Simulation summary

formula, symmetry, system, theory, V/N [Å3/atom], observed
MnCa4O5, R-3m, -, hybrid DFT (HSE06), 13.2, -
Ga3InAs4, I-42m, -, DFT (PBEsol), 24.0, -
wurtzite MgSe, P63mc, -, PW91, 26.8, -
Mn(N3)2 (manganese diazide), P-3m1, -, DFT (PBE), 14.9, -
K2Ca(OH)2Se·6H2O, P4mm, -, r2SCAN+rVV10, 9.5, -
Pt2NiTi, P4/mmm, -, DFT (r2SCAN), 13.9, -
ZrPtSi, F-43m, -, DFT (r2SCAN), 19.0, "ZrPtSi (Pnma): volume 16.17 Å³/atom (295 K, diffraction)"
CuCaSi, P-6m2, -, DFT (r2SCAN), 20.0, -
K2CuF4 (potassium tetrafluorocuprate(II)), P21/c, -, DFT (r2SCAN), 16.1, K2CuF4 (I4/mmm): volume 15.64 Å³/atom (diffraction)
FeTiO3 (iron titanium trioxide), P-1, -, r2SCAN+U, 10.6, FeTiO3 (R-3): volume 10.53 Å³/atom (diffraction)
Bi2Sr6O9, P2, -, DFT (r2SCAN), 18.4, -
HfZrRe4, P-3m1, -, DFT (PBE), 17.4, -
rutile manganous fluoride, -, -, r2SCAN+U, 13.2, volume 13.11 Å³/atom (diffraction)
NiGeSe, Pca21, -, DFT (r2SCAN), 16.2, -
Mo3NaS3, Imma, -, r2SCAN+rVV10, 20.7, -
PtTi3N, I4/mcm, -, r2SCAN+rVV10, 13.5, -
NbSi7C8, P3m1, -, MACE-MPA-0 (machine-learned potential), 11.1, -
KPt4B4, I4/m, -, DFT (PBE), 14.1, -
CaCN2, R-3m, -, DFT-LDA, 13.8, volume 14.54 Å³/atom (diffraction)
AuSb2, Pa-3, at 2 GPa, DFT (PBE), 25.3, AuSb2 (Pa-3) at ambient pressure: volume 24.60 Å³/atom (diffraction)
HfBaTe3, Pnma, -, r2SCAN+rVV10, 33.3, -
Ag (metallic silver), -, -3% (001) biaxial strain, DFT (PBEsol), 16.4, unstrained Ag (Fm-3m): volume 17.06 Å³/atom (diffraction)
Co2SrO6, P-31m, -, DFT (r2SCAN), 12.2, -
CuAu-ordered InGaSb2, P-4m2, -, DFT (PBEsol), 31.5, -